r²SCAN+U+rVV10 predicts that Hg3MoF6 (C2/m, no. 12) has a Mo spin moment magnitude (with SOC) of 0.53 Bohr magnetons and a total spin moment (SOC included) of 1.11 μB per formula unit. r²SCAN gives Y2Ir3Si (R-3m, no. 166) an ε″ (interband, 3 eV) of 15 and an ε″ (interband, 5 eV) of 8.4. HSE06 gives ordered AlP0.4Sb0.6 (R3m, no. 160) an enthalpy of formation of -0.38 eV atom⁻¹. r²SCAN+U gives nickel(III) phosphate (P21/c, no. 14) an electron band mass of 9.90 m0. r²SCAN+rVV10 gives La3CuN (P4/mbm, no. 127) a first-neighbor distance r(La–N) of 2.55 Å and a first-neighbor distance r(La–Cu) of 3.12 Å. Experimentally, SiC (R3m) has a volume of 10.35 Å³/atom (diffraction). revTPSS gives silicon carbide (P3m1, no. 156) a cell volume per atom of 10.3 A^3/atom. r²SCAN with HSE06 band edges gives the Mg self-interstitial in magnesium orthogermanate (Fd-3m, no. 227) (remark: further charges may be stable) a ZPL (h⁺ capture at q = 0) of 3.71 eV, a dFC (hole capture, initial charge state 0) of 1.30 eV, a ⟨ħω⟩ (h⁺ capture, initial q = 0) of 61 meV, a lower bound to the Huang-Rhys S factor for hole capture at a centre in charge state 0 of 21.4, a classical energy barrier for hole capture by multiphonon emission at charge 0 of 1.12 eV and a luminescence band maximum for radiative capture of a hole by the defect with charge 0 of 2.41 eV. HSE06 predicts that HgP (C2/m, no. 12) has a calculated min. direct gap of 1.41 eV.